Computed values

[DFT-r2SCAN] YCu2Al4 in Pnma: formation energy = -0.4 eV per atom
[r²SCAN+rVV10] Li2C2O4·8H2O in P-1, triclinic: formation energy = -1.2 eV per atom
[DFT-r2SCAN] V9Se8 in P1: formation energy = -0.9 eV per atom
[BLYP] Ba2V2O7 in C2/m (remark: doubtful: it includes the strain energy of another functional's geometry): formation energy = -3.0 eV per atom
[r²SCAN+U] KCu(CO3)F in Pmc21: formation energy = -1.8 eV per atom
[MACE-MPA-0 (machine-learned potential)] NaZr2BiTe2 in R-3m, rhombohedral: formation energy = -0.7 eV per atom
[DFT-HSE06] Mg2LaAg in F-43m, cubic (remark: doubtful: it includes the strain energy of another functional's geometry): formation energy = -0.2 eV per atom
[rev-vdW-DF2] lithium hexafluorozirconate (Li2ZrF6) in P-31m, trigonal: formation energy = -3.5 eV per atom
[DFT-HSE06] CaB2C2 in I4/mcm, tetragonal: formation energy = -0.4 eV per atom
[rVV10] IrGe in Pnma, orthorhombic: formation energy = -0.2 eV per atom; vs measured: formation enthalpy -66.2 kJ/mol (by direct synthesis calorimetry)
[DFT-r2SCAN] SrPbF4 in P4/mmm: formation energy = -3.4 eV per atom
[DFT-r2SCAN] Ca2Pd9Sn3 in Cmcm, orthorhombic: formation energy = -0.7 eV per atom
[DFT-r2SCAN] Zr3In2 in R-3m, rhombohedral: formation energy = -0.3 eV per atom
[DFT-r2SCAN] Y3Cu4Al7 in C2/m, monoclinic: formation energy = -0.4 eV per atom
[DFT-r2SCAN] ThNiSiH in P3m1: formation energy = -0.8 eV per atom
[r²SCAN+D3(BJ)] HfZrI4Cl2 in C2, monoclinic: formation energy = -1.6 eV per atom
[DFT-r2SCAN] CaAl4 in I4/mmm: formation energy = -0.2 eV per atom
[r²SCAN+U] Cs2TiO3 in Cmce: formation energy = -2.6 eV per atom
[DFT-r2SCAN] Ta2IrGa3 in P63/mmc, hexagonal: formation energy = -0.4 eV per atom
[PET-MAD-S 1.6 (machine-learned potential)] In4GaSb5 in I-4, tetragonal: formation energy = -0.2 eV per atom
[RPA@PBEsol] CrCo5 in P-62m, hexagonal (remark: doubtful: it includes the strain energy of another functional's geometry): formation energy = 0.0 eV per atom
[DFT-r2SCAN] W3B in Cmcm, orthorhombic: formation energy = -0.1 eV per atom
[r²SCAN+rVV10] boron sulfide (B2S3) in P21/c, monoclinic: formation energy = -0.5 eV per atom; vs measured: formation enthalpy -252.3 kJ/mol (monoclinic, 298 K)
[WC] Ca2GeSe4 in P21/m, monoclinic (remark: doubtful: it includes the strain energy of another functional's geometry): formation energy = -1.2 eV per atom